Q: What does DFT (r2SCAN) give for Ba1 Ga1 Ge1 Rh2 (space group I4mm, No. 107)?
A: The 11 component of the elastic stiffness tensor in Voigt notation is 143 GPa, the 12 component of the elastic stiffness tensor in Voigt notation is 63.4 GPa, the 13 component of the elastic stiffness tensor in Voigt notation is 41.2 GPa, the 33 component of the elastic stiffness tensor in Voigt notation is 64.7 GPa, the 44 component of the elastic stiffness tensor in Voigt notation is 47.3 GPa and the 66 component of the elastic stiffness tensor in Voigt notation is 62.1 GPa.

As measured, TiAu (orthorhombic Pmma) has a = 4.622, b = 2.914, c = 4.897 Å (5 K, neutron powder diffraction, on the paper's own axes).
Q: What does DFT (r2SCAN) give for B19 TiAu martensite (uniaxial strain ε = -0.75% along [010])?
A: The a is 4.611 angstrom, the cell parameter along the b axis is 2.961 angstrom, the c is 4.940 angstrom, the mass density is 12.05 g/cm^3, the mean distance to the closest neighbouring atom is 2.831 angstrom and the shortest Au–X distance (X in the first shell) is 2.831 angstrom.

Q: What does r²SCAN+rVV10 with HSE06 band edges give for monolayer arsenene on Ir(111) (remark: this method failed a lab check: a barrier's change between two contacts, against spectra)?
A: The E_c − E_F at the interface is 0.917 eV and the E_F − E_v at the interface is 1.188 eV.

Task: estimate the r²SCAN+D3(BJ)-ATM result for a sheet of Sc3CF3 (space group R-3) (1 layer).
Answer: cleaving energy 0.39 J/m^2

Q: What does r²SCAN+rVV10 give for La2 Rb2 Se6 U1 (space group C2/m, No. 12)?
A: The net spin moment is 0.00 μB per atom.

Task: estimate the DFT (r2SCAN) result for Co3 Ir1 (space group Pm-3m, No. 221).
Answer: compression modulus 225 GPa

Task: estimate the DFT (r2SCAN) result for Ga1 Mg3 Y3 Zn2 (space group P-62m, No. 189).
Answer: 4d-projected electron count per Y site in the occupied bands 2.4, mean energy of the filled yttrium 4d states measured from the Fermi level -1.44 eV, 3d-projected electron count per Zn site in the occupied bands 9.9, mean energy of the filled zinc 3d states measured from the Fermi level -7.07 eV, 4s-projected electron count per Ga site in the occupied bands 1.5 and mean energy of the filled gallium 4s states measured from the Fermi level -6.48 eV

Measurements on Mo1 O3 (Pnma) find an electronic permittivity of 5.31.
Q: What does hybrid DFT (HSE06) give for Mo1 O3 (space group Pbcn, No. 60)?
A: The electronic dielectric constant is 4.62, the frequency of the softest optical mode at the Brillouin-zone center is 29 cm⁻¹, the highest Γ-point phonon frequency including LO–TO splitting is 1080 cm⁻¹, the largest principal Born effective charge of Mo is 10.18 e and the maximum principal refractive index n_max is 2.39.

Q: What does r²SCAN shifted to the HSE06 gap give for YMoN3 (space group P21/m)?
A: The refractive index in the long-wavelength limit is 2.67, the electronic dielectric constant is 7.10, the index of refraction at 589 nm is 2.93, the Δn (long-wavelength limit) is 0.186, the refractive-index anisotropy at 589 nm is 0.274 and the lowest photon energy with direct absorption coefficient α_dir ≥ 1 μm⁻¹ is 2.36 eV.

Task: estimate the SCAN result for Ta2S5 (space group Cmmm) (remark: doubtful: it includes the strain energy of another functional's geometry).
Answer: formation enthalpy -0.70 eV per atom

Q: What does DFT (r2SCAN) give for amorphous Mo72Ni16Nb12 (remark: a learned potential made the glass; some cells are partly ordered)?
A: The c_v (harmonic, 100 K) is 0.176 J/g·K, the c_v (harmonic, 150 K) is 0.223 J/g·K, the c_v (harmonic, 200 K) is 0.244 J/g·K, the c_v (harmonic, 250 K) is 0.256 J/g·K, the c_v (harmonic, 300 K) is 0.262 J/g·K and the c_v (harmonic, 400 K) is 0.269 J/g·K.

Q: What does DFT (PBEsol) give for antiperovskite Sc3InN (space group Pm-3m)?
A: The λ_e-ph is 0.157 and the electron mean free path λ (300 K) is 10.86 nm.